Simulation summary

Task: estimate the r2SCAN+rVV10 result for Sb2SiSe7 (space group P1).
Answer: formation enthalpy -0.2 eV per atom

Q: What does r2SCAN+rVV10 give for chalconatronite (Na2Cu(CO3)2·3H2O)?
A: The formation enthalpy is -1.4 eV per atom.

Task: estimate the SCAN+rVV10 result for Sn5Se6 (space group R-3m) (remark: doubtful: it includes the strain energy of another functional's geometry).
Answer: formation enthalpy -0.4 eV per atom

Task: estimate the r2SCAN+U result for Na2ScCrF8 (space group Cmmm).
Answer: formation enthalpy -3.4 eV per atom

Q: What does r2SCAN+rVV10 give for K2MgNp2S6 (space group C2/m)?
A: The formation enthalpy is -1.8 eV per atom.

Q: What does r²SCAN give for Sr2Pd (space group I4/mmm)?
A: The formation enthalpy is -0.4 eV per atom.

Task: estimate the RPA@r2SCAN result for LiGa3 (space group Cmmm) (remark: doubtful: it includes the strain energy of another functional's geometry).
Answer: formation enthalpy -0.1 eV per atom

Q: What does r²SCAN give for Sr2Cu3O5 (space group Cmmm)?
A: The formation enthalpy is -1.7 eV per atom.

Q: What does r²SCAN give for Hf2Ni2Sn (space group Cmmm)?
A: The formation enthalpy is -0.5 eV per atom.

Q: What does r²SCAN give for LaY6Sc (space group P4/mmm)?
A: The formation enthalpy is 0.1 eV per atom.

Q: What does r²SCAN give for Cd3(SeO3)2Cl2 (space group C2/m)?
A: The formation enthalpy is -1.2 eV per atom.

Task: estimate the PBE result for disodium metasilicate (Na2SiO3) (space group Cmc21).
Answer: formation enthalpy -2.3 eV per atom
In the lab, Na2SiO3 (Cmc21) shows a formation enthalpy of -2.6 eV/atom (298 K).

Q: What does r2SCANh give for Ba8Sn4S15 (space group Pca21)?
A: The formation enthalpy is -1.8 eV per atom.

Q: What does r²SCAN give for V4SiSe8 (space group F-43m)?
A: The formation enthalpy is -0.8 eV per atom.

Q: What does PET-MAD-S 1.6 (machine-learned potential) give for In5GaP4Sb2 (space group P3m1)?
A: The formation enthalpy is -0.3 eV per atom.

Q: What does PBEsol give for TaPt2Se2S3Te (space group Cm) (remark: doubtful: it includes the strain energy of another functional's geometry)?
A: The formation enthalpy is -0.5 eV per atom.

Task: estimate the r2SCAN+rVV10 result for C10H19Br2N3 (space group P21).
Answer: formation enthalpy -0.2 eV per atom

Q: What does r²SCAN give for MnFeN2 (space group P-3m1)?
A: The formation enthalpy is -0.3 eV per atom.

Task: estimate the r2SCAN+rVV10 result for Cs2Ag2US4 (space group C2/m).
Answer: formation enthalpy -1.3 eV per atom

Q: What does r2SCAN+D4 give for cubic Laves phase GdFe2?
A: The formation enthalpy is 0.0 eV per atom.
In the lab, it shows a formation enthalpy of -34.79 kJ/mol (298 K, solution calorimetry in molten Al).

Q: What does PBEsol give for MnOs6Al5 (space group Cmmm)?
A: The formation enthalpy is -0.3 eV per atom.

Q: What does HSE06 give for NaAu2PO4 (space group I-42m) (remark: doubtful: it includes the strain energy of another functional's geometry)?
A: The formation enthalpy is -1.2 eV per atom.

Q: What does r²SCAN give for Na2Os4O7(SeO3)4 (space group P-1)?
A: The formation enthalpy is -1.1 eV per atom.

Q: What does MS-PBEl give for Nb2VAu2 (space group I4/mmm)?
A: The formation enthalpy is -0.2 eV per atom.

Q: What does r2SCAN+rVV10 give for ordered TlGa0.5Al0.5S2 (space group I-4)?
A: The formation enthalpy is -0.8 eV per atom.

Task: estimate the PBEsol result for La2Ga3Ge (space group Pmm2).
Answer: formation enthalpy -0.8 eV per atom

Q: What does r²SCAN give for PdSiS (space group Pca21)?
A: The formation enthalpy is -0.6 eV per atom.

Q: What does r²SCAN give for Sc2Pt2Sn (space group C2/c)?
A: The formation enthalpy is -1.1 eV per atom.

Task: estimate the r²SCAN result for CaLu2S3 (space group P-3m1).
Answer: formation enthalpy -2.2 eV per atom

Task: estimate the PBEsol result for CaMgRu2O6 (space group P312) (remark: not the ground state).
Answer: formation enthalpy -1.7 eV per atom

Q: What does r2SCAN+rVV10 give for LaI2F (space group P63/mmc)?
A: The formation enthalpy is -2.7 eV per atom.

Task: estimate the PBEsol result for Ca3Cu2 (space group P-3m1).
Answer: formation enthalpy 0.0 eV per atom